| formula | space group | case | functional | result | expt. |
|---|---|---|---|---|---|
| La6CuTe2 | P-62m, No. 189 | - | r²SCAN+rVV10 | energy above hull 18 meV/atom; cohesive energy 4.68 eV/atom; states at Fermi level 0.87 per eV per atom; unenhanced Sommerfeld coefficient 18.45 mJ/(mol K²); density 6.88 g/cm³; formation energy with spin-orbit coupling -0.840 eV/atom | - |
| LaPd2Ga2 | I4/mmm, No. 139 | - | r2SCAN | energy above hull 35 meV/atom; cohesive energy 4.40 eV/atom; states at Fermi level 0.71 per eV per atom; unenhanced Sommerfeld coefficient 8.40 mJ/(mol K²); density 8.27 g/cm³ | - |
| Co3AgAl4 | Im-3m | - | PBEsol+DMFT | electronic heat capacity coefficient γ 24.688 mJ/(mol K²) | - |
| V4Au2CN | P-3m1, No. 164 | - | r2SCAN | energy above hull 49 meV/atom; cohesive energy 5.34 eV/atom; states at Fermi level 0.59 per eV per atom; unenhanced Sommerfeld coefficient 11.12 mJ/(mol K²); density 10.49 g/cm³; formation energy with spin-orbit coupling -0.611 eV/atom | - |
| Sc6Al2C | Fm-3m, No. 225 | - | r2SCAN | energy above hull 18 meV/atom; cohesive energy 4.83 eV/atom; states at Fermi level 0.87 per eV per atom; unenhanced Sommerfeld coefficient 18.45 mJ/(mol K²); density 3.11 g/cm³ | - |
| Sc3TaRu4 | I4/mmm, No. 139 | - | r2SCAN | energy above hull 0.0 meV/atom; cohesive energy 6.31 eV/atom; states at Fermi level 0.42 per eV per atom; unenhanced Sommerfeld coefficient 7.92 mJ/(mol K²); density 9.31 g/cm³; formation energy with spin-orbit coupling -0.661 eV/atom | - |
| (10-10)-oriented Ti6CoS2 surface | P-62m, No. 189 | 5.8 Å film | PBEsol+DMFT | electronic heat capacity coefficient γ 32.130 mJ/(mol K²) | - |
| Zr6RhAu | Pm-3 | - | r2SCAN | energy above hull 66 meV/atom; cohesive energy 5.72 eV/atom; states at Fermi level 1.26 per eV per atom; unenhanced Sommerfeld coefficient 23.84 mJ/(mol K²); density 8.61 g/cm³; formation energy with spin-orbit coupling -0.360 eV/atom | - |
| half-Heusler ScPtSb | - | - | r2SCAN | isochoric heat capacity (50 K) 22.8 J/(mol K); isochoric heat capacity (100 K) 48.9 J/(mol K); isochoric heat capacity (200 K) 66.3 J/(mol K); isochoric heat capacity (298 K) 70.8 J/(mol K); isochoric heat capacity (600 K) 73.8 J/(mol K); isochoric heat capacity (1000 K) 74.4 J/(mol K) | - |
| Zr11Co4In9 | Cmmm | - | r2SCAN | energy above hull 19 meV/atom; cohesive energy 4.71 eV/atom; states at Fermi level 0.40 per eV per atom; unenhanced Sommerfeld coefficient 22.6 mJ/(mol K²); density 7.85 g/cm³ | - |
| WMoRu2 | Pmmm | - | PBEsol | lowest optical phonon at the zone centre (negative if imaginary) 95.81 cm⁻¹; mean linear thermal expansion coefficient at 300 K 7.197 10⁻⁶/K; mean Grüneisen parameter at 300 K 2.446; heat capacity at constant pressure at 300 K 99.36 J/(mol K); entropy at 298.15 K 139.92 J/(mol K) | - |
| Rb3Sr(BO3)2 | P-3m1, No. 164 | - | r2SCAN | energy above hull 29 meV/atom; cohesive energy 5.13 eV/atom; states at Fermi level 0.46 per eV per atom; unenhanced Sommerfeld coefficient 13.0 mJ/(mol K²); density 3.61 g/cm³ | - |
| ScZnSi | P6_3/mmc, No. 194 | - | r2SCAN | energy above hull 12 meV/atom; cohesive energy 3.98 eV/atom; states at Fermi level 0.18 per eV per atom; unenhanced Sommerfeld coefficient 1.29 mJ/(mol K²); density 4.53 g/cm³ | - |
| BaIr2GaGe | P4/nmm, No. 129 | - | r2SCAN | energy above hull 88 meV/atom; cohesive energy 5.19 eV/atom; states at Fermi level 0.35 per eV per atom; unenhanced Sommerfeld coefficient 4.15 mJ/(mol K²); density 11.1 g/cm³; formation energy with spin-orbit coupling -0.564 eV/atom | - |
| Fe15Co | Pm-3m, No. 221 | - | r2SCAN | energy above hull 3 meV/atom; cohesive energy 4.70 eV/atom; states at Fermi level 0.70 per eV per atom; unenhanced Sommerfeld coefficient 26.6 mJ/(mol K²); density 8.00 g/cm³ | - |
| Ca3Cu4Si4 | Immm, No. 71 | - | r2SCAN | energy above hull 6 meV/atom; cohesive energy 4.12 eV/atom; states at Fermi level 0.38 per eV per atom; unenhanced Sommerfeld coefficient 10.0 mJ/(mol K²); density 4.06 g/cm³ | - |
| MgSO4 | Cmcm | - | r2SCAN | mean linear thermal expansion coefficient at 300 K 11.98 10⁻⁶/K; mean Grüneisen parameter at 300 K 1.114; heat capacity at constant pressure at 300 K 95.40 J/(mol K); entropy at 298.15 K 85.38 J/(mol K) | linear thermal expansion coefficient 12.5 10⁻⁶/K (300 K, neutron powder diffraction); MgSO4 (orthorhombic): standard entropy 91.6 J/(mol K) (298 K); MgSO4 (phase not stated): heat capacity 23.06 cal/(mol K) (298 K) |
| Ag3Au2Zn4 | C2/m | - | r2SCAN | energy above hull 13 meV/atom; cohesive energy 2.50 eV/atom; states at Fermi level 0.25 per eV per atom; unenhanced Sommerfeld coefficient 5.31 mJ/(mol K²); density 11.48 g/cm³; formation energy with spin-orbit coupling -0.133 eV/atom | - |
| Ca3YZn4 | Amm2, No. 38 | - | r²SCAN, quasi-harmonic to first order, at constant pressure, with the electrons' part, if any | heat capacity at constant pressure at 300 K by r2SCAN 202.4 J/(mol K) | - |
| La3In3Ga | C2/m, No. 12 | - | r2SCAN | energy above hull 45 meV/atom; cohesive energy 3.78 eV/atom; states at Fermi level 0.69 per eV per atom; unenhanced Sommerfeld coefficient 11.41 mJ/(mol K²); density 6.62 g/cm³ | - |
| Sc4FeGe8 | Pmm2, No. 25 | - | r2SCAN | energy above hull 77 meV/atom; cohesive energy 4.47 eV/atom; states at Fermi level 0.35 per eV per atom; unenhanced Sommerfeld coefficient 10.5 mJ/(mol K²); density 5.82 g/cm³ | - |
| Ba2PtAu6Zn | C2/m, No. 12 | - | r2SCAN | energy above hull 97 meV/atom; cohesive energy 3.73 eV/atom; states at Fermi level 0.39 per eV per atom; unenhanced Sommerfeld coefficient 9.2 mJ/(mol K²); density 11.72 g/cm³; formation energy with spin-orbit coupling -0.546 eV/atom | - |
| WIr5Al4 | P4/mmm, No. 123 | - | r2SCAN | energy above hull 24 meV/atom; cohesive energy 6.66 eV/atom; states at Fermi level 0.21 per eV per atom; unenhanced Sommerfeld coefficient 5.1 mJ/(mol K²); density 15.22 g/cm³; formation energy with spin-orbit coupling -0.840 eV/atom | - |
| HfNb2N | P4/nmm | - | PBEsol+DMFT | electronic heat capacity coefficient γ 6.992 mJ/(mol K²) | - |
| Rh2IrIn3 | Cmmm, No. 65 | - | r2SCAN | energy above hull 33 meV/atom; cohesive energy 4.59 eV/atom; states at Fermi level 0.55 per eV per atom; unenhanced Sommerfeld coefficient 7.80 mJ/(mol K²); density 12.42 g/cm³; formation energy with spin-orbit coupling -0.385 eV/atom | - |
| yttrium monotelluride (YTe) | P6_3/mmc, No. 194 | - | r²SCAN+rVV10 | energy above hull 19 meV/atom; cohesive energy 4.98 eV/atom; states at Fermi level 0.63 per eV per atom; unenhanced Sommerfeld coefficient 2.96 mJ/(mol K²); density 6.13 g/cm³; formation energy with spin-orbit coupling -1.550 eV/atom | - |
| BaPtCuGa5 | Imm2, No. 44 | - | r2SCAN | energy above hull 42 meV/atom; cohesive energy 3.72 eV/atom; states at Fermi level 0.34 per eV per atom; unenhanced Sommerfeld coefficient 6.40 mJ/(mol K²); density 8.01 g/cm³; formation energy with spin-orbit coupling -0.486 eV/atom | - |
| Ho2AlSi2 | Immm, No. 71 | - | r2SCAN | energy above hull 0.0 meV/atom; states at Fermi level 0.44 per eV per atom; unenhanced Sommerfeld coefficient 5.25 mJ/(mol K²); density 6.90 g/cm³ | - |
| ZrTiGe | P-62m, No. 189 | - | PBEsol+DMFT | electronic heat capacity coefficient γ 4.764 mJ/(mol K²) | - |
| Mn3CoNi12 | P4/mmm | - | r2SCAN | energy above hull 2 meV/atom; cohesive energy 4.54 eV/atom; states at Fermi level 0.63 per eV per atom; unenhanced Sommerfeld coefficient 23.7 mJ/(mol K²); density 8.72 g/cm³ | - |
| InSe2 | Cmcm, No. 63 | - | r2SCAN | energy above hull 77 meV/atom; cohesive energy 2.98 eV/atom; states at Fermi level 0.16 per eV per atom; unenhanced Sommerfeld coefficient 1.14 mJ/(mol K²); density 6.11 g/cm³ | - |
| RuNi3Cu3 | I4mm | - | PBEsol+DMFT | electronic heat capacity coefficient γ 53.991 mJ/(mol K²) | - |